Calculated properties

Within PBEsol, hexagonal YSeH (P-6m2) (+1.6% axial strain in the [11-20] direction) is found to have a polycrystalline longitudinal elastic wave velocity vl of 5.553 km/s, a transverse sound velocity vt of the polycrystalline aggregate of 3.443 km/s and a θD from elastic constants of 447.1 K.

Within GW (G₀W₀@LDA), hafnium nickel tin half-Heusler is found to have a calculated lowest direct bandgap of 1.628 eV.

When Lu (P63/mmc) is measured, the resistivity is 58.2 μΩ cm (hexagonal, 290 to 300 K). Within r2SCAN, hexagonal close-packed lutetium is found to have a resistivity ρ at 300 K of 50.9 μΩ·cm.

Within r2SCAN+rVV10, Ca2HgWO6 (P21/c) is found to have a density of 7.24 g/cm^3, an energy above the convex hull of competing phases of 67 meV per atom and a cohesive energy per atom of 5.53 eV/atom.

Cs2K5O2I3 (I4/mmm) was studied in r2SCAN+rVV10, where its static relative permittivity equals 6.7.

α′-Ag3In ((001)-plane biaxial strain: -1.5%, cell clamped out of plane) was studied in PBEsol, where its ρ × λ parallel to the c axis equals 9.165 10⁻¹⁶ Ω m² and its average in-plane stress (σxx + σyy)/2 (tensile > 0) equals -3.313 GPa.

antifluorite magnesium stannide (Fm-3m) (-1% (001) biaxial strain) was studied in PW91+SOC, where its near-Fermi-level density of states (DOS, window half-width ≈ 0.2 eV) equals 0.090 states/eV per atom.

Mo2SiP (P-6m2) was studied in LDA, where its formation enthalpy equals -0.55 eV/atom.

Within HSE06, tetragonal dilithium molybdate (I-42d) is found to have a calculated smallest direct band-gap energy Eg,dir of 5.70 eV.

Within phonons alone in PBEsol, at 300 K, tetragonal ZrGaAl2 (I4/mmm) is found to have an electron λ_mfp(300 K) of 18.8 nm.

Within r2SCAN+rVV10, tetragonal Cs2CuHCl6 (P42/mnm) is found to have a mean atomic volume of 26.5 Å³/atom.

Within r2SCAN+rVV10, monoclinic ordered Cs0.25Rb0.5K0.25S (C2) is found to have a mean atomic volume of 35.6 Å³/atom.

Within HSE06, monoclinic Ca2ThI6 (P21/m) is found to have a calculated smallest direct band-gap energy Eg,dir of 0.69 eV.

matlockite-type gadolinium oxychloride was studied in a learned potential, on slabs that it relaxed and DFT didn't, where its ⟨γ⟩_Wulff (MLIP-relaxed slabs, not DFT-relaxed) equals 0.62 J m-2, its surface area share of the dominant form in the equilibrium morphology (slabs relaxed by ML potential, not DFT) equals 54 %, its Wulff shape flatness (MLIP-relaxed slabs, no DFT relaxation) equals 2.9, its elongation of the Wulff polyhedron based on surface slabs relaxed by a machine-learned force field instead of DFT equals 1 and its sphericity Ψ of the Wulff construction from slabs optimized with a machine-learned interatomic potential and not with DFT equals 0.77.

Within r2SCAN, RbSb2(PO4)(SO4)2 (P-1) is found to have a formation enthalpy of -1.76 eV/atom.

In the lab, RuO2 (P42/mnm) shows a volume of 10.46 Å³/atom (diffraction). Within SevenNet-0 (machine-learned potential), RuO2 (P42/mnm) is found to have a mean atomic volume of 10.8 Å³/atom.

TmPtSb (F-43m) was studied in PBE, where its density equals 11.43 g/cm^3, its energy above the convex hull of competing phases equals -180 meV per atom and its DOS at EF equals 0.00 per eV per atom.

tetragonal LaScIr (P4/nmm) was studied in PBE, where its density equals 8.65 g/cm^3, its energy above the convex hull of competing phases equals 9 meV per atom, its cohesive energy per atom equals 5.92 eV/atom and its DOS at EF equals 1.26 per eV per atom.

hexagonal YMn3CoB (P6/mmm) (double counting: fixed, kelvin: 600) was studied in PBEsol+DMFT at 600 K with a fixed double counting, paramagnetic, where its band gap of the paramagnetic state from DMFT equals 0.0 eV, its largest long-lived local moment along one axis in paramagnetic DMFT equals 2.5 μB and its largest single-axis instantaneous local moment from dynamical mean-field theory equals 3.01 μB.

tetragonal RbMgBi (P4/nmm) was studied in r2SCAN+rVV10, where its net spin moment equals 0.00 Bohr magnetons per atom.

Measurements on NaOH (Cmcm) find a density of 2.03 g/cm³ and a cohesive energy of 999.75 kJ/mol (enthalpy of atomisation at 298.15 K). orthorhombic sodium hydroxide (Amm2) was studied in r2SCAN+rVV10, where its density equals 2.37 g/cm^3 and its cohesive energy per atom equals 3.54 eV/atom.

As measured, unstrained Li (Im-3m) has a plasma energy of 6.4 eV (by fitting optical data). Within LDA, cubic lithium metal (Fm-3m) (+1.2% (110) biaxial strain) is found to have a near-Fermi-level density of states (DOS, window half-width ≈ 0.2 eV) of 0.503 states/eV per atom, a mean magnitude of the group velocity on the Fermi surface of 7.848 10⁵ m/s, an orientationally averaged unscreened plasma frequency of 6.564 eV, a direction-averaged ρλ of 9.529 10⁻¹⁶ Ω m², an elastic strain energy of 0.131 meV per atom and an average in-plane stress (σxx + σyy)/2 (tensile > 0) of 0.231 GPa.

cubic Zr3BSb (Pm-3m) was studied in PBE, where its net spin moment equals 0.00 Bohr magnetons per atom.

orthorhombic ZrSnHf2Si4O16 (Immm) (-3.6% (001) biaxial strain) was studied in RPBE, where its me* equals 0.63 m_e.